| Compound | Symmetry | System | Method | Average volume per atom [Å^3/atom] | expt. |
|---|---|---|---|---|---|
| strontium tin oxide (SrSnO3) | R-3 | - | r2SCAN | 14.7 | SrSnO3 (Pnma): volume = 13.13 Å³/atom (diffraction) |
| BAl4N2As3 | I-4m2 | - | rVV10 | 15.9 | - |
| orthorhombic GeS | Pnma | - | r²SCAN+rVV10 | 21.1 | volume = 20.48 Å³/atom (diffraction) |
| AcSCl | F-43m | -1% biaxial strain in the (111) plane | PBEsol | 27.8 | - |